We ran r²SCAN+rVV10 on Fe2NbSb (P4/mmm) and found that its calculated band gap is 0.00 eV.
When LaFeF6 (Fm-3m) (+1.6% biaxial strain in the (110) plane) is calculated with WC, the calculated band gap is 1.46 eV.
When Co3Ni (R-3m) is calculated with HSE03, the calculated band gap is 0.00 eV.
When VRhGe (F-43m) (on the lattice of VCoGe) is calculated with HSE06 hybrid DFT, the calculated band gap is 1.19 eV.
We ran r²SCAN+rVV10 on TiP3N6 (C2) and found that its calculated band gap is 0.33 eV.
When CdSn2S3 (Cmmm) is calculated with rev-vdW-DF2, the calculated band gap is 0.00 eV.
Experimentally, unstrained PdCoO2 (R-3m) has a band gap of 0 eV (a metal, no gap). When delafossite PdCoO2 (R-3m) (+1.5% uniaxial strain along [1-100], other dimensions held) is calculated with PBEsol+DMFT, the calculated band gap is 0.00 eV.
We ran r2SCAN meta-GGA on ilmenite-type manganese metagermanate (R-3) and found that its calculated band gap is 2.06 eV.